Calculated properties

Cs3Cl2Br [P-3m1, #164]; HSE06@PBE; theoretical direct band gap 5.670 eV
Cd2Ru2O7 [Fd-3m]; DFT (r2SCAN); max. phonon frequency 800 cm-1; zone-center wavenumber ν_LO of the highest longitudinal mode 787 cm-1; mean vibrational frequency 328 cm-1; Debye temperature from the first moment of the phonon density of states 630 K; width of the largest phonon bandgap 46 cm-1; zero-point energy correction 61.0 meV per atom
F-43m GaN(110)/Fd-3m Ge(110) interface; r2SCAN+rVV10 with HSE06 band edges; valence band offset (GaN relative to Ge) -2.43 eV; conduction band offset (GaN relative to Ge) -0.0988 eV
rock-salt RbH [Fm-3m]; r2SCAN+rVV10; avg. Bader vol. (Rb) 31.8 Å^3; avg. Bader vol. (H) 20.8 Å^3
Rb2TlGaBr4 [P2/m, #10]; r2SCAN+rVV10; EFG V_zz (Tl) 2.21 ×10²¹ V/m²; EFG asymmetry (Tl) 0.57; EFG V_zz (Ga) 0.31 ×10²¹ V/m²; EFG asymmetry (Ga) 0.10; abs(C_Q) for Ga 1.30 MHz; highest pure quadrupole resonance frequency of gallium 0.650 MHz
Tl2W2O7 [P-1, #2], (1-10) face; DFT (r2SCAN) (remark: perhaps lowered by a distortion); surface formation energy 0.22 J m⁻²
K2Th(BO3)2 [R-3m, #166]; DFT (r2SCAN); ΔE_hull 34 meV per atom; cohesive energy of the solid 6.27 eV per atom; crystallographic density D_x 4.39 g/cm^3; energy of formation including the spin-orbit interaction -2.905 eV per atom
CdSnSbP [I212121, #24]; r2SCAN+rVV10; EFG V_zz (Cd) -4.50 ×10²¹ V/m²; EFG asymmetry (Cd) 0.19; EFG V_zz (Sn) -4.13 ×10²¹ V/m²; EFG asymmetry (Sn) 0.67; EFG V_zz (Sb) -25.4 ×10²¹ V/m²; EFG asymmetry (Sb) 0.72
Be5SiB2C [I-4m2, #119], (101) face; DFT (r2SCAN) (remark: may be polar); surface formation energy 1.71 J m⁻²
Na2Pd3O4 [Immm, #71]; DFT (r2SCAN); c_V(298 K) 0.423 J g⁻¹ K⁻¹
RhPd3B2 [C2/m, #12]; DFT (r2SCAN); mean imaginary dielectric constant ε₂ due to interband transitions at wavelengths of 800 to 2500 nm 30
GeAs (germanium arsenide) [C2/c, #15]; DFT (r2SCAN); theoretical E_gap 1.48 eV [observed: GeAs (monoclinic layered, C2/m): band gap = 0.8 eV (single crystal, 77 K, scanning tunnelling spectroscopy)]
Ga29.6Al10.4O60 glass; r2SCAN with HSE06's shift (remark: a learned potential made the glass); refractive index (633 nm) 1.844
zero-dimensional perovskite tetracesium lead hexabromide [R-3c, #167]; RPBE; cell volume per atom 51.0 A^3/atom [observed: volume = 42.74 Å³/atom (293 K, diffraction)]
Zr2NbSi2 [P4/mbm, #127]; DFT (r2SCAN); 11 component of the elastic stiffness tensor in Voigt notation 319 GPa; 12 component of the elastic stiffness tensor in Voigt notation 85.7 GPa; 13 component of the elastic stiffness tensor in Voigt notation 97.0 GPa; 33 component of the elastic stiffness tensor in Voigt notation 240 GPa; 44 component of the elastic stiffness tensor in Voigt notation 127 GPa; 66 component of the elastic stiffness tensor in Voigt notation 108 GPa
SrTl2 [P63/mmc]; DFT (r2SCAN); shortest Tl–Tl distance 3.07 Å; shortest Sr–Tl distance 3.40 Å
chalcopyrite magnesium silicon arsenide [I-42d, #122], V_As, at the defect's most favorable μ limit; r2SCAN with HSE06 band edges; formation energy E_f of the defect with charge +3 for a Fermi level at the top of the valence band 2.05 eV; formation energy E_f of the defect with charge +2 for a Fermi level at the top of the valence band 2.09 eV; formation energy E_f of the defect with charge +1 for a Fermi level at the top of the valence band 2.17 eV; formation energy E_f of the defect with charge 0 for a Fermi level at the top of the valence band 2.85 eV; formation energy E_f of the defect with charge -1 for a Fermi level at the top of the valence band 3.86 eV; formation energy E_f of the defect with charge -2 for a Fermi level at the top of the valence band 5.99 eV
CuSeO4 (copper selenate) [P21/m, #11]; DFT (r2SCAN); rms vibrational amplitude of copper along a single axis at T = 298 K 0.095 Å; rms vibrational amplitude of selenium along a single axis at T = 298 K 0.080 Å; rms vibrational amplitude of oxygen along a single axis at T = 298 K 0.104 Å
Ba2ZrS4 [I4/mmm, #139], hole carriers; HSE06 with spin–orbit coupling; highest power factor normalised by the relaxation time at room temperature with a Seebeck coefficient of magnitude no less than 100 microvolts per K 15 ×10¹⁰ W/(m K² s)
ScZrCN [R3m, #160]; DFT (r2SCAN); shear modulus G 162 GPa; modulus of elasticity 387 GPa
AgCuPO4 [I-4, #82]; r2SCAN+U; shortest P–O distance 1.55 Å; shortest Cu–O distance 1.95 Å; shortest Ag–O distance 2.37 Å
In4GaAlNP5 [Cm, #8]; r2SCAN0; theoretical E_gap 0.79 eV
KSrHgBi [F-43m, #216]; r2SCAN+rVV10; shear modulus G 18.8 GPa; modulus of elasticity 45.9 GPa; Poisson ratio 0.22; crystallographic density D_x 6.65 g/cm^3; inverse volume compressibility 27.1 GPa; universal anisotropy index (5G_V/G_R + K_V/K_R − 6) 0.02
FrLiLa2O4 [Cmcm]; DFT (r2SCAN); m_e* 0.74 m_e